Calculated properties

r2SCAN+D3(BJ) predicts that HgI2 (Cmc21) has a density of 6.235 g/cm³ and a lattice constant c of 13.84 Å. Experiment gives it a density of 6.094 g/cm³ (β (yellow, orthorhombic)) and a = 4.734, b = 7.408, c = 13.943 Å (on the paper's own axes).
r²SCAN predicts that CuPt5 (C2/m) has a permittivity at 633 nm (ε1) of -22 and a permittivity at 633 nm (ε2) of 20.
HSE06 gives AgScSnO4 (I-4) a density of 4.354 g/cm³, a mean distance to the nearest neighbour of 2.016 Å, a lattice constant a of 5.271 Å, a lattice constant c of 9.211 Å and a mean distance from the Sn site to its 4 nearest neighbours of 1.942 Å.
HSE06 predicts that Bi3CdLi3Mg2 (Imm2) has a calculated least direct gap of 0.62 eV.
r²SCAN gives LaMgYZn (P4mm) a net moment of 0.07 μB/atom.
HSE06 predicts that Ag2CdSe3SiTe (P1) has a volume of 27.4 Å³/atom.
HSE06 predicts that Ba3Si4P6 (P21/m) has a calculated band gap of 1.08 eV.
r2SCAN+rVV10 predicts that GeHfTe3 (Pnma) has a distance to the next valence band of 0.00 eV.
TASK gives thallium niobate (TlNbO3) (R3m) a hole mass (harmonic mean over directions) of 0.577 m_e.
r2SCAN+rVV10 gives C26H46O4 (P-1) an electron density of states mass of 3.8 m_e, an effective density of conduction states at 300 K of 1.8e+20 per cm³, a distance to the next conduction band of 0.76 eV, a hole mass of 15 m_e, a hole density of states mass of 9.2 m_e and an effective density of valence states at 300 K of 7e+20 per cm³.
r2SCAN+rVV10 predicts that Sb(0001) on CaCO3(10−14) (calcite structure) (remark: this method failed a lab check: a work of adhesion's change between two substrates) has a work of separation of 0.270 J/m² and a work of adhesion (at most twice the metal's surface energy) of 0.269 J/m².
r²SCAN gives NiSiY (Pnma) a mean phonon frequency (Y) of 150 cm-1, a mean phonon frequency (Ni) of 149 cm-1 and a mean phonon frequency (Si) of 273 cm-1.